When P2 Sr1 Zr1 (R3m) is calculated with r²SCAN, the imaginary part of the interband dielectric function at 0.5 eV is 0.55, the imaginary part of the interband dielectric function at 0.75 eV is 5.9, the imaginary part of the interband dielectric function at 1 eV is 12, the imaginary part of the interband dielectric function at 1.25 eV is 21, the imaginary part of the interband dielectric function at 1.5 eV is 19 and the imaginary part of the interband dielectric function at 2 eV is 8.9.
We ran GGA-PBEsol on Mn2 Sb2 Sr1 (I4/mmm) (under 0.5 GPa) and found that its lowest optical-branch frequency at the BZ center (negative for an imaginary mode) is 63.69 cm⁻¹.
When Ge1 La1 Pd2 Si1 (I4mm) (at the lattice parameters of LaCu2GeSi) is calculated with r²SCAN (remark: without LO-TO splitting), the highest-frequency Γ mode without LO–TO splitting is 361 cm⁻¹.
When monoclinic InVO4 (C2/m) is calculated with r²SCAN, the density-of-states mass of conduction electrons is 4.0 m_e, the 300 K effective density of conduction-band states N_C is 2e+20 per cm³, the energy separation between the two lowest conduction bands is 0.22 eV, the effective hole mass is 3.5 m_e, the m*_DOS,h is 3.9 m_e and the valence-band effective DOS at room temperature is 1.9e+20 per cm³.
When Al7 Fe5 Zr1 (Imm2) is calculated with r²SCAN, the E_f is -0.4 eV/atom.
We ran r2SCAN+rVV10 on Cd3 Cs2 S3 Te1 (Pna21) and found that its rigidity modulus is 11 GPa and its elastic modulus (E) is 28 GPa.
When tetragonal AlGaAs2(112) [zincblende (110)] on a tetragonal CdSiAs2(110) substrate, lattice match 3 is calculated with r2SCAN+rVV10 (remark: not checked against measurements), the valence band step from CdSiAs2 to AlGaAs2 is -0.08 eV and the conduction band step from CdSiAs2 to AlGaAs2 is 0.18 eV.
When chalcopyrite CdGeP2 (I-42d) is calculated with PBEsol+D3, the atomic volume is 22 Å^3/atom. Measurements on CdGeP2 (I-42d) find a volume of 22.15 Å³/atom (diffraction).
We ran r2SCAN with HSE06 band edges on V_Al in Al1 Cu1 Se1 Te1 (Cc) (remark: further charges may be stable) and found that its triple acceptor level (-3/-2) above E_v is 1.59 eV and its triple acceptor level (-3/-2) below E_c is 0.57 eV.
We ran r²SCAN on Ga3 Mn1 Sc4 (R-3m) and found that its imaginary part of the interband dielectric function at 3 eV is 14 and its imaginary part of the interband dielectric function at 5 eV is 8.5.
We ran PBEsol + spin-orbit coupling on Ba1 Pd1 Pt1 Sb2 (I4/mmm) and found that its relative increase in electrical resistivity with temperature at room temperature is 0.35 % per K, its electrical resistivity at 77 K is 11 μΩ-cm, its ρ_wire (8 nm, 300 K, best of three axes) is 65 μΩ-cm, its electronic mean free path λ at room temperature weighted by contribution to the current is 7.4 nm, its τ_Drude (300 K) is 9.6 fs and its electronic thermal conductivity from the Wiedemann–Franz law at room temperature is 14 W/m·K.
When Tl2HgSiTe4 (I-42m) is calculated with r2SCAN+rVV10, the E_f is -0.3 eV/atom.
When L10 NiPt (P4/mmm) is calculated with GGA-PBEsol, the mean spin polarization of the phonon-limited electrical conductivity is 56 %, the phonon-limited current spin polarization P, maximized over direction is 58 %, the magnitude of the average transport spin polarization (electron–phonon scattering only) is 56 % and the ρ_el-ph (T = 300 K, lowest-resistivity direction) is 4.18 μΩ-cm.
We ran MACE-MPA-0 (machine-learned potential) on Ge2O3 (R-3) (remark: doubtful: it includes the strain energy of another functional's geometry) and found that its E_f is -1.6 eV/atom.
We ran PBE0 on the Mo_In-Zn_In complex in bixbyite In2O3 (Ia-3) (remark: at or just beyond a band edge in HSE06) and found that its donor level (0/+1) above E_v is 3.14 eV and its donor level (0/+1) below E_c is 0.17 eV.
We ran r2SCAN with HSE06 band edges on Tm_Sr in K2 O12 P4 Sr1 (I-4) (remark: further charges may be stable) and found that its N_unpaired (excluding 4f, q = +1) is 0.00 and its N_unpaired (excluding 4f, q = 0) is 1.
We ran r²SCAN on the (001) face of C1 Ca1 O3 (P-1) (d_slab = 18.7 Å) and found that its γ_surf is 0.4 J/m^2. Measurements on C1 Ca1 O3 (R-3c) find a surface energy of 0.23 J/m² (single crystal, 298 K).
When Heusler Ru2TiAl (Fm-3m) is calculated with r²SCAN, the minimum ruthenium–aluminum bond distance d_min is 2.62 Å and the minimum ruthenium–titanium bond distance d_min is 2.62 Å.
We ran r²SCAN on AuGaS2 (Cc) and found that its bulk modulus is 32 GPa.
When F5 N2 Nb1 (Imm2) is calculated with r2SCAN+rVV10, the average partial charge on niobium by Bader partitioning is 3.12 e, the average partial charge on nitrogen by Bader partitioning is 0.00 e and the average partial charge on fluorine by Bader partitioning is -0.63 e.
When Bi1 Te1 (P63/mmc) is calculated with GGA-PBEsol, the atomic volume is 32 Å^3/atom. Experimentally, Bi1 Te1 (P-3m1) has a volume of 33.94 Å³/atom (diffraction).
We ran r2SCAN+rVV10 on Br6 In1 Na1 Rb2 (I4/m) and found that its electric field gradient (EFG) V_zz at rubidium nuclei is -2.32 ×10²¹ V/m², its η of the EFG at Rb is 0.00, its Rb quadrupolar coupling magnitude is 7.49 MHz, its highest pure quadrupole resonance frequency of rubidium is 3.74 MHz, its electric field gradient (EFG) V_zz at sodium nuclei is 0.35 ×10²¹ V/m² and its η of the EFG at Na is 0.00.
When S1 Zr2 (P63/mmc) (uniaxially strained by -1.5% along [0001]) is calculated with LDA (remark: without LO-TO splitting), the highest-frequency Γ mode without LO–TO splitting is 344 cm⁻¹.
When bcc Cr(110) on hexagonal WC(10-10) is calculated with r2SCAN+rVV10, the W_sep is 5.77 J/m^2, the minimum interfacial distance is 1.89 Å and the contact potential difference Φ(Cr) − Φ(WC) is -0.742 eV.
We ran MACE-MPA-0 (machine-learned potential) on Cd1 In1 S1 Sb1 (Cm) and found that its highest Gamma-point phonon wavenumber of the calculated cell is 255.1 cm⁻¹.
When F1 K1 Nb2 O6 Sr1 (Immm) is calculated with r²SCAN, the K-projected mean phonon frequency is 115 cm⁻¹, the Sr-projected mean phonon frequency is 129 cm⁻¹, the Nb-projected mean phonon frequency is 265 cm⁻¹, the O-projected mean phonon frequency is 416 cm⁻¹ and the F-projected mean phonon frequency is 264 cm⁻¹.
When As2 Ba2 Cu1 Ni1 (P-6m2) is calculated with GGA-PBEsol, the electronic DOS in a window of about ±0.2 eV centered on the Fermi energy is 0.529 states/eV per atom, the Voigt–Reuss–Hill shear modulus is 33.33 GPa, the Hill Young's modulus E_H is 85.24 GPa, the stiffness matrix element C11 is 114.9 GPa, the stiffness matrix element C12 is 52.53 GPa and the stiffness matrix element C13 is 36.49 GPa.
We ran r2SCAN+rVV10 with HSE06 band edges on Fm-3m K2O(111) on P42/mnm TiO2(100), fit 2 and found that its valence band step from TiO2 to K2O is 2.38 eV and its conduction band step from TiO2 to K2O is 2.22 eV.
When LaAu9Bi2 (R-3m) is calculated with r²SCAN, the rigidity modulus is 20.3 GPa, the elastic modulus (E) is 57.5 GPa, the Poisson ratio (ν) is 0.41, the calculated density is 15.1 g cm⁻³, the incompressibility K is 112 GPa and the universal anisotropy factor A_U is 0.56.
When Pd6AuBi (P4/mmm) is calculated with r²SCAN, the closest Pd–Pd contact distance is 2.79 Å, the minimum palladium–gold bond distance d_min is 2.82 Å and the minimum palladium–bismuth bond distance d_min is 2.82 Å.
When Ca3 Rh4 Sb4 (Immm) is calculated with r²SCAN, the imaginary part of the interband dielectric function at 3 eV is 9.3 and the imaginary part of the interband dielectric function at 5 eV is 6.3.
When Cl6 Sn1 Zr1 (P-31c) is calculated with r²SCAN, the r²SCAN bandgap excluding SOC is 2.89 eV.